[PBEsol+SOC] AuSnBi (space group F-43m, #216): lowest optical phonon at the zone centre (negative if imaginary) = 86.44 cm⁻¹
[LDA] CuCd2GaTe4 (space group I-4, #82) (remark: without LO-TO splitting): highest zone-center phonon frequency = 210 cm-1
[r2SCAN] Ni3Mn3S8 (space group R-3m, #166): shear modulus = 40.0 GPa, Young's modulus = 102 GPa, Poisson ratio = 0.27, density = 4.41 g/cm³, hydrostatic bulk modulus = 73.6 GPa, universal anisotropy index = 0.21
[r2SCAN shifted to the HSE06 gap] KYNb6F18 (space group R3): refractive index at long wavelengths = 2.18, electronic permittivity = 4.76, refractive index at 589 nm = 3.34, birefringence at long wavelengths = 0.001, birefringence at 589 nm = 0.337, onset of direct absorption at 1 per μm = 2.23 eV
[r2SCAN] LaNiPdGa2 (space group P4/nmm): volume = 18.6 Å³/atom
[r2SCAN] BaMgRhIn2 (space group P4/mmm, #123): resistivity times mean free path along worst axis = 29.8 ×10⁻¹⁶ Ω m², spin polarisation of current = 25 %
[r2SCAN] GdBi2O4I (space group P4/mmm, #123), T/K = 300: median speed (heat carriers along the best direction) = 1.7 km/s, median lifetime (heat carriers along the best direction) = 12 ps
[r2SCAN+rVV10] C9H13FN6O3 (space group P-1, #2): mean Bader charge (C) = 0.87 e, mean Bader charge (H) = 0.36 e, mean Bader charge (O) = -1.27 e, mean Bader charge (N) = -1.34 e, mean Bader charge (F) = -0.68 e
[r2SCAN+rVV10] Nb3Pt(110) (Pm-3n) on GeO2(10-11) (P3121) (remark: this method failed a lab check: work of separation): work of separation = 3.24 J/m²
[r2SCAN+U] Mg2TaMoO6 (space group R3), at 600 K: median free path (heat carriers) = 30 nm, median speed (heat carriers) = 3.5 km/s, median lifetime (heat carriers) = 6.3 ps
[r2SCAN] HfTaN (space group P4/nmm, #129): density of states within about 0.4 eV of the Fermi level = 0.435 states/eV per atom
[EV93] SrMnGe (space group P4/nmm), (100) surface, 9.9 Å film: work function = 2.69 eV
[r2SCAN+rVV10] RaLa2MnS5 (space group I4/mcm, #140): net magnetic moment = 0.00 μB/atom
[PBEsol] Cs2AuCl (space group R-3m, #166): lowest optical phonon at the zone centre (negative if imaginary) = 45.19 cm⁻¹, mean electronic relative permittivity = 3.156, long-wavelength refractive index (mean over directions) = 1.777, birefringence (extraordinary less ordinary index) = -0.031
[HSE06] Eu2RhTiO6 (space group C2/m): theoretical gap of one spin = 2.75 eV
[r2SCAN] NiPt9Al2 (space group P4/mmm): states at the Fermi level = 0.90 per eV per atom
[PBEsol] Ba4Al6O12S (space group I-43m, #217): formation energy = -3.00 eV/atom
[r2SCAN+D3(BJ)+SOC] MoWGe2Si2 (space group C2/m, #12): density of states within about 0.2 eV of the Fermi level = 0.104 states/eV per atom
[r2SCAN] BaCaZn2In2 (space group P-3m1, #164): wavelength (dip in reflectance) = 390 nm, reflectance (dip in reflectance) = 47 %
[r2SCAN] β-Li2BeSiO4: formation energy = -2.83 eV/atom
[HSE06] BaHo2PdO5 (space group P4/mbm, #127), (100)-oriented surface, terminated by Ho over 2 O, from the bulk band edges (remark: 4f levels left out): surface electron affinity = -0.10 eV
[r2SCAN+U] Li4MnV3(PO4)4 (space group Pm, #6): electrons per atom (filled shells, O 2p) = 5.1, band centre from the valence band top (filled shells, O 2p) = -5.85 eV
[r2SCAN] Nb2RuZn (space group P4/mmm, #123): lattice constant a = 2.964 Å, lattice constant c = 7.264 Å, density = 9.165 g/cm³, mean distance to the nearest neighbour = 2.745 Å, mean distance from Nb to its 8 nearest neighbours = 2.774 Å
[r2SCAN+rVV10] Na4La3ScTe8 (space group R-3m, #166): quadrupole coupling size (Sc) = 1.17 MHz, highest NQR line (Sc) = 0.250 MHz
[r2SCAN+rVV10] TeSe2 (space group R-3m, #166): electron mass (in the ab plane) = 0.098 m_e, electron mass (along c) = 0.12 m_e
[r2SCAN] Ti2Ga3Al4 (space group C2/m): interband ε2 (3 eV) = 23, interband ε2 (5 eV) = 14
[PBEsol] ellisite (Tl3AsS3) (space group R3m, #160): volume = 25.7 Å³/atom; vs experiment: volume 26.41 Å³/atom (diffraction)
[r2SCANh+SOC] Mg2Zn4Se3S2Te (space group P1): energy of mixing from Mg2Zn4S5Te and Mg2Zn4Se5Te in the P3 structure = 6.264 meV/atom
[r2SCAN] AuAsOSe (space group P21, #4): energy above hull = 90 meV/atom, cohesive energy = 3.43 eV/atom, density = 6.50 g/cm³, formation energy with spin-orbit coupling = -0.501 eV/atom
[DD-PBE0] GePb2Si2C4Sn (space group P1, #1), under uniaxial strain of -1% in the [001] direction: theoretical smallest direct gap = 1.041 eV
[r2SCAN] TiNi in contact with InAs(110): interface energy = 0.50 J/m²
[HSE06+D3] SeOF2 (space group P21/m, #11): volume = 17.1 Å³/atom; vs experiment: SeOF2 (Pca21): volume 16.44 Å³/atom (diffraction)